r2SCAN gives CuBSe2 (C2/m) a CIELAB lightness L* of 54, a redness (a*) of 21, a CIE 1976 b* coordinate of 11 and a CIELAB chroma C* of 23.
r2SCAN gives CaCuPu2O8 (Cmmm) an average electron effective mass of 2.00 m_e.
r2SCAN+rVV10 predicts that Mo0.25W0.75Se2 on WS2 has an interfacial binding energy (E_b) of 17.7 meV/Å², a d_interlayer of 3.45 angstrom and an interface dipole (ID) of -0.0249 eV.
r2SCAN predicts that Mg9In2Sn (P4/mmm) has a DOS at E_F with SOC of 0.39 per eV per atom.
r2SCAN with spin–orbit coupling gives hole carriers in Cd(C2H6OS)2(SCN)2 (P-1) a peak τ-scaled power factor σS²/τ at 300 K of 11 ×10¹⁰ W/(m K² s), a peak τ-scaled power factor σS²/τ at 600 K of 14 ×10¹⁰ W/(m K² s) and a peak τ-scaled power factor σS²/τ at 900 K of 15 ×10¹⁰ W/(m K² s).
PBEsol predicts that hafnium-site niobium (10-fold site) in Hf3In4 (P4/mbm) (site fraction 1/12) has a N(E) within ~0.4 eV of E_F of 0.716 states/eV per atom.
r2SCAN+rVV10 with HSE06 band edges predicts that SrNb4O6(001)/BaHfN2(001) (remark: this method failed a lab check: a barrier's change between two metals on one substrate) has an electron Schottky barrier of 0.34 eV and a hole Schottky barrier of 1.80 eV.
r2SCAN+rVV10 predicts that SnO(001)/Bi2GeTe4(0001) has a work of interfacial separation of 0.283 J m-2, a smallest cross-interface atomic separation of 3.98 angstrom and a dipole-induced potential shift at the interface of -0.247 eV.
DD-PBE0 gives LiRuF6 (P312) (ε_biax = +3% in the (11-20) plane, all other strains zero) a magnetization M of 0.38 μB per atom.
r2SCAN with spin–orbit coupling predicts that hole carriers in BiInS3 (Pnma) has a thermoelectric power at 900 K and a carrier density of 1e+18 cm⁻³ of 810 uV/K, a thermoelectric power at 900 K and a carrier density of 1e+19 cm⁻³ of 619 uV/K, a thermoelectric power at 900 K and a carrier density of 1e+20 cm⁻³ of 422 uV/K and a thermoelectric power at 900 K and a carrier density of 1e+21 cm⁻³ of 227 uV/K.
Measurements on Mo2N (I41/amd) find a volume of 11.76 Å³/atom (diffraction). r2SCAN gives Mo2N (I41/amd) an average volume per atom of 12.0 Å³/atom.
r2SCAN predicts that ScFe3Si2 (P6/mmm) has a mean atoms-in-molecules (AIM) basin volume for Sc of 10.9 Å^3, a mean atoms-in-molecules (AIM) basin volume for Fe of 13.4 Å^3 and a mean atoms-in-molecules (AIM) basin volume for Si of 14.7 Å^3.
r2SCAN gives the (110) In2Nb3F9 surface (C2/m) (InF termination above F, from the bulk band edges) an E_vac − E_CBM of 2.87 eV.
r2SCAN gives LiMgAlF6 (P321) a frequency of the strongest IR mode of 591 cm-1, an intensity of the strongest infrared line of 628 km/mol, a total IR intensity of 2802 km/mol and a maximum polar-mode LO frequency ω_LO of 724 cm-1.
r2SCAN+U predicts that FeVF6 (R-3) (remark: without LO-TO splitting) has a highest optical phonon frequency at Γ of 602 cm-1.
r2SCAN predicts that Rb4U3O8(AsO4)2 (P21/m) has an elastic stiffness C46 of 4.7 GPa.
r2SCAN+rVV10 gives CsIn5Te8 (C2/m) a formation energy relative to the convex hull of 26 meV/atom, an atomization energy per atom of 2.97 eV per atom, a ρ_calc of 5.89 g/cm^3 and a SOC-corrected formation energy of -0.534 eV per atom.
r2SCAN+D3(BJ) gives a 2D sheet of RhNbSe2Te2 (Pm) (2-layer-thick film) a N(E) within ~0.2 eV of E_F of 0.123 states/eV per atom.
r2SCAN predicts that Sc3RuAu2 (P4/mmm) has an electron occupation of the 3d subshell per scandium atom of 1.8, a Sc 3d-band center vs. E_F (occupied states) of -2.27 eV, an electron occupation of the 4d subshell per ruthenium atom of 7.5, a Ru 4d-band center vs. E_F (occupied states) of -2.06 eV, an electron occupation of the 5d subshell per gold atom of 9.6 and an Au 5d-band center vs. E_F (occupied states) of -5.25 eV.
r2SCAN predicts that the Zr2Ga/AlGaN2(0001) contact has an energy per unit interface area of -0.82 J m-2.
r2SCAN+rVV10 gives Zn2AuGaTe4 (I-42m) an energy separation ΔE to the next valence band of 0.00 eV.
r2SCAN predicts that PbEuTeO6 (P312) has a heat of formation of -1.66 eV per atom.
TASK predicts that MgCd2S3 (Cmc21) has a computed bandgap energy of 3.67 eV.
r2SCAN+rVV10 gives Rb4Sc3USe8 (R-3m) an electron occupation of the 4p subshell per selenium atom of 4.9 and a Se 4p-band center vs. E_F (occupied states) of -3.59 eV.
PET-OMAD-S (machine-learned potential) gives HfV2SiC4 (P3m1) a lowest optical-branch frequency at the BZ center (negative for an imaginary mode) of 85.99 cm-1.
r2SCAN gives Pd8SnBi2 (Immm) a Pd 4d PDOS at E_F (states/eV/Pd atom) of 0.28, a Sn 5s PDOS at E_F (states/eV/Sn atom) of 0.098, a Sn 5p PDOS at E_F (states/eV/Sn atom) of 0.37, a Bi 6s PDOS at E_F (states/eV/Bi atom) of 0.096 and a Bi 6p PDOS at E_F (states/eV/Bi atom) of 0.45.
r2SCAN predicts that NiRh3Al4 (P4/mmm) (remark: metallic, and in good metals electrons carry most of the heat) has an electronic thermal conductivity from the Wiedemann–Franz law at 300 K of 91 W/(m K), a bulk modulus divided by modulus of rigidity of 2.06, a v_l of 6.63 km s⁻¹, a transverse sound velocity of 3.60 km s⁻¹, an average acoustic velocity of 4.02 km s⁻¹, a Debye temperature (Θ_D) of 510 K and an amorphous limit of the lattice thermal conductivity of 1.4 W/(m K).
HSE06 gives VAs2O7 (P21) a computed bandgap energy of 3.08 eV.
r2SCAN with spin–orbit coupling predicts that hole carriers in LaYZn2As2O2 (P4mm) (remark: The undoped crystal's own electrons and holes change the coefficient by 10 μV/K or more up to 10¹⁸ per cm³ at 900 K, and the second set's often at heavier doping and lower temperature too. Those values hang on the gap, and on giving electrons and holes the same relaxation time. r2SCAN usually makes a gap too narrow. HSE06 gives these bands a gap of 1.49 eV) has a maximum power factor per unit relaxation time (PF/τ) for Seebeck magnitudes ≥ 100 μV/K at 300 K of 14 ×10¹⁰ W/(m K² s).
r2SCAN+U predicts that PbCdNiF6 (P-31c) has an average volume per atom of 15.4 Å³/atom.
r2SCAN predicts that Y2Ag2Ga3 (Cmcm) has a reflectivity (450 nm) of 46 %, a reflectivity (550 nm) of 48 %, a reflectivity (633 nm) of 49 % and a reflectivity (650 nm) of 50 %.
r2SCAN+rVV10 predicts that HgInCl (I4/mmm) has an electron occupation of the 5d subshell per mercury atom of 10, a Hg 5d-band center vs. E_F (occupied states) of -7.32 eV, an electron occupation of the 5s subshell per indium atom of 1.8, an In 5s-band center vs. E_F (occupied states) of -4.03 eV, an electron occupation of the 5p subshell per indium atom of 1.1 and an electron occupation of the 3p subshell per chlorine atom of 5.4.